Computed values

r²SCAN+U run on Ca2TaMoO6 in C2/m, monoclinic (remark: without LO-TO splitting) finished: top zone-centre optical mode = 823 cm-1
DFT-r2SCAN run on gamma-TiCu(101) surface in P4/nmm, tetragonal, top layer Ti, then Ti finished: workfunction = 3.7 eV
DFT-r2SCAN run on D019 Mn3Ga in P6_3/mmc, hexagonal finished: real part of the relative permittivity at 633 nm = 0.79, imaginary part of the relative permittivity at 633 nm = 17
SOGGA run on YScCu(110) surface in I4mm, tetragonal, 7.0 Å film finished: workfunction = 3.1 eV
DFT-r2SCAN run on Sr2YPd4Ge3 in P-4m2, tetragonal finished: optical absorption per unit volume of a small spherical particle in water between 400 and 700 nm = 24 μm²/μm³, optical absorption per unit volume of a small spherical particle in water between 700 and 1350 nm = 8.7 μm²/μm³
r²SCAN+rVV10 run on (O2)Al2F8 in I4_1, tetragonal finished: formation enthalpy = -2.6 eV/atom
DFT-PBEsol run on ordered ZnIn0.5Al1.5O4 in P1, triclinic finished: a-axis lattice constant = 3.148 Å, b = 5.498 Å, c = 8.676 Å
r²SCAN+rVV10 run on ordered ZnSnAs1.5P0.5 in C2, monoclinic, neutral phosphorus monovacancy, P-rich finished: energy of formation with atoms fixed at their unrelaxed positions = 2.79 eV, variation of the total magnetic moment = 0.9 μ_B
r²SCAN+rVV10 run on arsenic nitride in P2_13, cubic finished: computed Eg = 2.5 eV
r²SCAN with HSE06 band edges run on Zn4BeS5 in I-4m2, tetragonal, fluorine on the sulfur site, site 2c at 0 0.5 0.25 finished: zero-phonon line (ZPL) for hole capture at q = -1 = 2.21 eV, lattice reorganization energy λ (h⁺ capture, initial q = -1) = 0.82 eV, avg. phonon energy (h⁺ capture at q = -1) = 27 meV, lower bound on the Huang–Rhys factor S for hole capture in charge state -1 = 30.6, classical barrier height Eb for nonradiative h⁺ capture at q = -1 = 0.59 eV, luminescence band maximum for radiative capture of a hole by the defect with charge -1 = 1.39 eV
DFT-r2SCAN run on La2ZrPd3Ge4 in P-4m2 finished: V/N = 20 A^3/atom
DFT-r2SCAN run on ScV2Ru5B2 in Cmmm, orthorhombic finished: Sc-site Vzz = -2.45 ×10²¹ V/m², ηQ(Sc) = 0.87, absolute value of the nuclear quadrupole coupling constant of scandium = 13.0 MHz, maximum scandium nuclear quadrupole resonance (NQR) frequency = 2.57 MHz
DFT-r2SCAN run on In2GaAlSb2As2 in Cm, +0.8% uniaxial strain along [001] finished: a-axis lattice constant = 14.34 Å, b = 4.318 Å, c = 7.552 Å, ρ = 5.191 g cm⁻³, average nearest-neighbor distance = 2.568 Å, shortest Al–X distance (X in the first shell) = 2.455 Å
r²SCAN with HSE06 band edges run on In2TiO5 in Pnma, Al on Ti's site, in the growth that favours it most (remark: further charges may be stable) finished: defect formation energy ΔHD,q (q = -1, EF = EV) = 2.77 eV
DFT-r2SCAN run on Sc3Ag8 in C2/m, monoclinic finished: ħω_p = 3.67 eV, RMS Fermi velocity = 4.48 ×10⁵ m/s, resistivity–mean free path product (ρλ) = 18.3 ×10⁻¹⁶ Ω m², ωp,min = 2.55 eV, maximum plasma energy ħω_p = 4.34 eV, product of resistivity and electron mean free path along the most favourable axis = 13.1 ×10⁻¹⁶ Ω m²
AM05 run on chalcopyrite silver indium selenide in I-42d, tetragonal finished: a-axis lattice constant = 6.085 Å, c = 11.920 Å; vs experiment: a = 6.102, c = 11.69 Å (chalcopyrite, 298 K)
DFT-r2SCAN run on Ni2Rh7 in P-31m, trigonal finished: (ρλ)_max (worst transport axis) = 11.5 ×10⁻¹⁶ Ω m²
r²SCAN + SOC run on Tl2HgSnSe4 in I-42m, tetragonal finished: bandgap (r2SCAN, SOC included) = 0.75 eV; vs experiment: band gap 1.26 eV
DFT-r2SCAN run on Ca2PtAu in P2_1/m, monoclinic finished: (ρλ)_max (worst transport axis) = 31.4 ×10⁻¹⁶ Ω m²
vdW-DF-cx run on MnNiS2 in P-4m2 finished: D(E) averaged from about 0.2 eV below to about 0.2 eV above EF = 0.592 states/eV per atom, ⟨vF⟩ = 2.880 10⁵ m/s
r²SCAN+U run on Tl2PbUBr8 in P-1, triclinic finished: formation enthalpy = -1.3 eV/atom
r²SCAN+rVV10 with HSE06 band edges run on BaAgSb(0001)/MoSe2(0001) interface finished: valence band offset of BaAgSb with respect to MoSe2 = 1.64 eV, conduction band offset of BaAgSb with respect to MoSe2 = 0.593 eV
r²SCAN+rVV10 shifted to the HSE06 gap run on RbKOsCl6 in P312 finished: long-wavelength index of refraction = 1.76, electronic part of the relative permittivity (εel) = 3.10, refractive index at a wavelength of 589 nm = 1.82, optical birefringence (λ → ∞) = 0.026, birefringence (λ = 589 nm) = 0.041, E_onset (direct absorption, α = 1/μm) = 1.69 eV
r²SCAN with HSE06 band edges run on sodium arsenide in P6_3/mmc, hexagonal, hydrogen at an interstitial site, in the growth that favours it most finished: E_form (EF at midgap) = 0.73 eV